Simulation summary

According to DFT-LDA, N₃NbTi₂ [#139] has a density of states within about 0.2 eV of the Fermi level of 0.418 states/eV per atom.
At the r²SCAN+rVV10 level, RuP4 [C2221] shows a formation energy of -0.50 eV/atom.
At the DFT (PBEsol) level, AlB2N2P [P3m1] shows a lowest optical phonon at the zone centre (negative if imaginary) of 163.2 cm⁻¹.
At the DFT (PBE) level, Cu₅Gd₄Zn₃ [#6] shows a magnetic moment of 0.00 μB/atom.
According to PET-MAD-S 1.6 (machine-learned potential), AlNaSi [#129] has a volume of 20.6 Å³/atom. Experiment gives it a volume of 21.03 Å³/atom (diffraction).
According to r²SCAN, of the electrons alone, at long wavelengths, AgNd₃Se₇Si [#173] has a birefringence of 0.052 and a refractive index of 2.828.
At the PBE+D3(BJ) level, a sheet of InGaSe3 [R3m] (2 layers) shows a cleavage energy of 0.42 J/m2.
At the r²SCAN+U level, Ni2CrO3 [Immm] shows a formation energy of -1.35 eV/atom.
At the r2SCAN meta-GGA level, Na2Ag(CN)3 [Cm] shows a density of 2.54 g/cm³, an energy above competing phases of 221 meV/atom and a cohesive energy of 4.79 eV/atom.
According to DFT (PBEsol), BaPPt [#198] has a volume of 22.9 Å³/atom.
At the DFT (PBE) level, the (010) surface of GaAl2As3 [Imm2] (18.1 Å film) (remark: doubtful: it includes the strain energy of another functional's geometry) shows a surface energy of 0.73 J/m2.
According to r2SCAN meta-GGA, CoFeGaSi [#216] has a calculated band gap of 0.00 eV.
According to PBE+D3(BJ), an atomically thin sheet of As₂I₂MoW [#6] (1L nanosheet) has a cleavage energy of 0.59 J/m2.
According to DFT (PBEsol), GaInN₂ [#160] (remark: without LO-TO splitting) has a highest zone-center phonon of 647 cm-1.
At the HSE06 hybrid DFT level, Hg2TeI2 [P21] shows a magnetic moment of 0.00 μB/atom.
At the PBE+U level, HgMnO₂ [#194] shows a formation energy of -1.37 eV/atom.
According to r²SCAN+rVV10, TiAuAl [P63/mmc] has a field gradient Vzz at Al of 3.24 10²¹ V/m², an asymmetry η of the gradient at Al of 0.01 and a frequency of ²⁷Al's highest NQR line of 3.45 MHz.
At the r2SCAN meta-GGA level, CdMg₄N₄Zn [#65] shows a volume of 16.6 Å³/atom.
According to r²SCAN with independent particles and r²SCAN's gap, where absorption reaches 1 per μm, cesium hexafluorohafnate [#164] (gap: own, wavelength: 589, thickness: 500) has a photon energy at which absorption reaches 1 per μm of 8.45 eV.
At the r2SCAN meta-GGA level, HfTiO4 [Pca21] shows a volume of 10.8 Å³/atom.
According to PBEsol+DMFT at 600 K with a fixed double counting, Co₂Fe₃Th [#191] (double counting: fixed, kelvin: 600) has a magnetic ions' share of the states at the poorer edge of the gap by DMFT, taken as 0 if there is no gap or a wide band sets it of 0.0 %.
At the DFT (PBEsol) level, inverse perovskite lithium barium fluoride (pressurized to 6 GPa) shows a volume of 11.6 Å³/atom.
According to r2SCAN meta-GGA, NbSiC2 [P3m1] has a lowest optical phonon at the zone centre (negative if imaginary) of 157.3 cm⁻¹.
According to vdW-DF-cx, an atomically thin sheet of HO₂Sc [#36] (2 monolayers) has a cleavage energy of 1.01 J/m2.
According to r²SCAN+U fit to orders, CaMnO₆Tc₂ [#146] (transition: Curie) has a mean-field Curie temperature by the fit to orders of 849 K, a Curie-Weiss temperature by the fit to orders of -655 K, a magnon bandwidth by the fit to orders of 175 meV and a spin-wave stiffness by the fit to orders of 370 meV Å².
According to DFT (PBEsol), rock-salt strontium oxide [#225] ((111) in-plane biaxial strain of -0.5%) (remark: without LO-TO splitting) has a highest zone-center phonon of 210 cm-1. As measured, unstrained SrO (Fm-3m) has a highest zone-centre phonon of 224 cm⁻¹.
According to r2SCAN meta-GGA, NiAs-type PtSb has a volume of 20.9 Å³/atom. Experimentally, PtSb (P63/mmc) has a volume of 20.10 Å³/atom (diffraction).
At the r²SCAN+rVV10 fit to orders, Monte Carlo level, LiCrVTe3 [R-3] (transition: Curie) shows a Curie temperature by the fit to orders of 341 K.
According to SevenNet-0+D3(BJ) (machine-learned potential), HfO₄Zn₂ [#227] has a volume of 11.8 Å³/atom.
According to r²SCAN+rVV10, Ba₃Ge₄Se [#215] has a magnetic moment of 0.00 μB/atom.
At the DFT (PBEsol) level, Heusler Cu₂InLu [#225] shows a density of 10.30 g/cm³, a mean distance to the nearest neighbour of 2.795 Å, a lattice constant a of 6.454 Å and a mean distance from the Lu site to its 8 nearest neighbours of 2.795 Å. In the lab, it shows a = 6.509 Å (MnCu2Al type).
At the r²SCAN+U level, CuTiF6 [P4/mmm] shows a magnetic moment of 0.00 μB/atom.